Simulation summary

MnLiF$_4$ [P1, #1] by r2SCAN+U -> density 2.58 g/cm³, energy above competing phases 114 meV/atom
cadmium germanium nitride [I-42d, #122] by DFT-r2SCAN -> energy of formation -0.10 eV/atom
KO3Br [R3m], +3.6% biaxial strain in the (0001) plane, other dimensions held by GLLB-SC -> mean electron mass 0.81 m_e
AlB2-type TaB2 [P6/mmm] by DFT-r2SCAN -> shear modulus 206 GPa, Young's modulus 507 GPa; vs lab value: shear modulus 228 GPa (powder), Young's modulus 478 GPa (ceramic, 298 K, extrapolated to zero porosity)